| Crystal | Symmetry | System | Theory | Remark | Result | experiment |
|---|---|---|---|---|---|---|
| CsAu2AsSe4 | No. 23 | - | r²SCAN+rVV10 | - | arsenic 4p occupation number per atom 2.9; selenium 4p occupation number per atom 4.5; occupied Se 4p band center relative to the valence band maximum -2.63 eV | - |
| barium platinum indium antimonide Ba2Pt4In3Sb | No. 115 | - | r²SCAN | - | hyperbolic bandwidth 0.00 eV; mean imaginary part of the interband dielectric function from 800 to 2500 nm 37 | - |
| lanthanum platinum gallium silicide La2Pt4Ga3Si | No. 115 | - | r²SCAN | elastically unstable | elastic stiffness constant C11 180 GPa; elastic stiffness constant C12 72.8 GPa; elastic stiffness constant C13 130 GPa; elastic stiffness constant C33 173 GPa; elastic stiffness constant C44 49.5 GPa; elastic stiffness constant C66 -13.5 GPa | - |
| distorted-rutile NbO2 | No. 88 | - | revPBE | - | elastic stiffness constant C33 326 GPa; elastic stiffness constant C44 82.7 GPa; elastic stiffness constant C66 56.4 GPa | C33 388 GPa (295 K, ultrasonic velocities), C44 94 GPa (295 K, ultrasonic velocities), C66 57 GPa (single crystal, 293 K) |
| calcium lanthanum oxide CaLa2O4 | No. 227 | - | HSE06 | - | theoretical band-gap energy 5.3 eV | - |
| barium titanium oxide Ba4Ti11O26 | No. 1 | - | HSE06 | - | bandgap calculated with spin–orbit coupling (SOC) 4.45 eV | - |
| Fe2V2O7 | C2/m | - | r²SCAN+U | - | centroid of the Fe-projected phonon DOS 174 cm⁻¹; centroid of the V-projected phonon DOS 391 cm⁻¹; centroid of the O-projected phonon DOS 414 cm⁻¹ | - |
| LaBi2O4Cl | No. 123 | - | r²SCAN | - | shortest Bi–O bond length 2.25 Å; shortest La–O bond length 2.49 Å; shortest Bi–Cl bond length 3.43 Å | - |
| NbNi6Zn intermetallic | No. 123 | - | r²SCAN | - | slope of ln(magnetic moment) vs. ln(volume) 1.45; bulk modulus 212 GPa | - |
| Ti2FeIr2CuAl2 | P-4m2 | 193Ir Mössbauer spectrum | r²SCAN | - | site-averaged isomer shift δ_IS (rel. to Ir metal) 1.34 mm/s | - |
| film of Pt(100) [Fm-3m] on RbHgF3(100) [Pm-3m] | - | - | r²SCAN+rVV10 with HSE06 band edges | this method failed a lab check: a barrier's change between two metals on one substrate | Schottky barrier height for electrons 0.848 eV; Schottky barrier height for holes 1.38 eV | - |
| LaScMg6 intermetallic | No. 123 | - | r²SCAN | - | L* 82; a* -3; CIE b* 11; CIELAB chroma C* 11 | - |
| Ca7H12At2 | No. 174 | - | r²SCAN | - | shortest Ca–H bond length 2.22 Å; shortest H–At bond length 3.21 Å; shortest Ca–At bond length 3.22 Å | - |
| Tl2SbF5 | Cmcm | - | r²SCAN+rVV10 | - | valence-band density-of-states effective mass 2.0 m_0; N_v at room temperature 7.1e+19 cm^-3; energy separation between the two highest valence bands 0.18 eV | - |
| yttrium iridium germanide Y3Ir4Ge13 | No. 223 | - | r²SCAN | - | mean Bader atomic volume of yttrium 14.7 Å3; mean Bader atomic volume of iridium 20.9 Å3; mean Bader atomic volume of germanium 18.1 Å3 | - |
| RbAg3Te2 | C2/m | (111) surface, ending in Ag over Te | r²SCAN+rVV10 | - | surface energy σ 0.4 J/m^2 | - |
| Ti3Ir2Ga intermetallic | No. 123 | - | r²SCAN | - | electronic density of states N(E_F) with SO coupling 0.62 per eV per atom | - |
| film of HfTe2(0001) [P-3m1] on Sr3SiO5(100) [P4/ncc] | - | - | r²SCAN+rVV10 with HSE06 band edges | this method failed a lab check: a barrier's change between two metals on one substrate | Schottky barrier height for electrons 4.74 eV; Schottky barrier height for holes 0.87 eV | - |
| non-crystalline Zn0.4B0.37Si0.23O1.415 | - | - | r²SCAN | a learned potential made the glass | static relative permittivity 7.080 | - |
| Sc5HfPd4 | P4/mmm | - | r²SCAN | - | L* 75; a* 8; CIE b* 15; CIELAB chroma C* 17 | - |
| Ba2MnTe3 | Pnma | - | r²SCAN | - | theoretical density 5.30 g/cm^3; decomposition energy (negative if stable) -8 meV atom⁻¹; energy of cohesion 3.98 eV per atom | - |
| VAsO2Br | No. 11 | - | r²SCAN+U | - | mean Bader atomic volume of vanadium 11.6 Å3; mean Bader atomic volume of arsenic 14.8 Å3; mean Bader atomic volume of oxygen 12.8 Å3; mean Bader atomic volume of bromine 30.1 Å3 | - |
| SrHg2In2 intermetallic | No. 139 | - | HSE06 | - | lowest q = 0 optical phonon frequency ν_opt (minus sign if imaginary) 36.21 cm⁻¹ | - |
| Ta2WMo6 intermetallic | No. 12 | - | r²SCAN | - | bare Drude plasma energy 6.87 eV; minimum unscreened plasma energy over polarizations 6.77 eV; lowest plasmon energy ħω_pl 10.89 eV; −ε′/ε″ (633 nm) 0.05; total solar absorptance of an opaque surface 34 %; T_vis of a 10 nm film 15 % | - |
| CaGeCl4 | No. 5 | - | r²SCAN+rVV10 | - | hole mass 11° off the c-axis 0.94 m_0; hole mass along the b-axis 1.7 m_0; m* of holes at 11° from the normal to (100) 4.6 m_0 | - |
| CsCuHfTe3 | Cmcm | - | r²SCAN | - | bulk modulus B_0 28 GPa | - |
| HfTi4Mn5 | P4/mmm | - | r²SCAN | - | bulk modulus B_0 77 GPa | - |
| CsLiPdF6 | P312 | - | HSE06 | doubtful | hole effective mass m_h* harmonically averaged over directions 5.330 m_0 | - |
| YRh5In4 intermetallic | No. 123 | - | r²SCAN | - | shortest Rh–In bond length 2.78 Å; shortest Y–Rh bond length 2.90 Å | - |
| Hf2Pd3Cu4 intermetallic | No. 12 | - | r²SCAN | - | mean Bader atomic volume of hafnium 12.7 Å3; mean Bader atomic volume of palladium 17.6 Å3; mean Bader atomic volume of copper 13.4 Å3 | - |
| potassium manganese vanadium sulfide KMnVS3 | No. 63 | - | r²SCAN | With all its spins parallel, the crystal lies 169 meV per spin above this order in r2SCAN, which is far more than in the model. So its spins don't follow the model, and none of these values can be relied on | Curie–Weiss temperature -597 K | - |
| titanium tin selenide Ti4SnSe8 | No. 166 | - | r²SCAN | metallic, and in good metals electrons carry most of the heat | Pugh's ratio B/G 1.41; speed of longitudinal sound waves 3.88 km s⁻¹; transverse elastic wave velocity v_t 2.34 km s⁻¹; v_m 2.59 km s⁻¹; θ_D 266 K; minimum lattice thermal conductivity κ_min 0.57 W/(m·K) | - |